TiNbV2N4 (P4/mmm); r²SCAN (remark: doubtful: a missing or small moment may come from starting with too little spin, or none); volume 9.5 Å³ per atom
Sr4LaTi5O15 (C2/m); r2SCAN+U; volume 12.0 Å³ per atom
Nb7C2N5 (Immm), Immm atomic arrangement with 43% mixed pairs; PBEsol; volume 10.7 Å³ per atom
C14H18O3 (P1); r2SCAN+rVV10; volume 8.4 Å³ per atom
In3Y4BN8 (P3m1), at 10 gigapascals; r²SCAN; volume 14.9 Å³ per atom
Cu2ZnAl (P-3m1); PBEsol; volume 13.4 Å³ per atom
KCaAs (P4/nmm); PBEsol; volume 32.4 Å³ per atom
Fe6Ga2Al (P-3m1); r²SCAN; volume 12.3 Å³ per atom
ScCu2Zn (Fm-3m); PET-OMAD-S (machine-learned potential); volume 14.1 Å³ per atom
V2FePtNi4Pd4 (P1); PET-OMat-S (machine-learned potential); volume 13.3 Å³ per atom
AgInS2 (Pna21); r²SCAN; volume 24.6 Å³ per atom [observed: volume 24.22 Å³/atom (diffraction)]
HfVGe (P4/nmm); r²SCAN; volume 16.5 Å³ per atom
TaRu3Al2 (P4/mmm); r²SCAN; volume 14.2 Å³ per atom
LuCu6O8I (Fm-3m); r²SCAN; volume 12.2 Å³ per atom
SrCaPt3Zn (R3m), +0.75% uniaxial strain along [1-100]; BEEF-vdW; volume 20.2 Å³ per atom
Mg4Rh2NiAu (R-3m); PBEsol; volume 14.8 Å³ per atom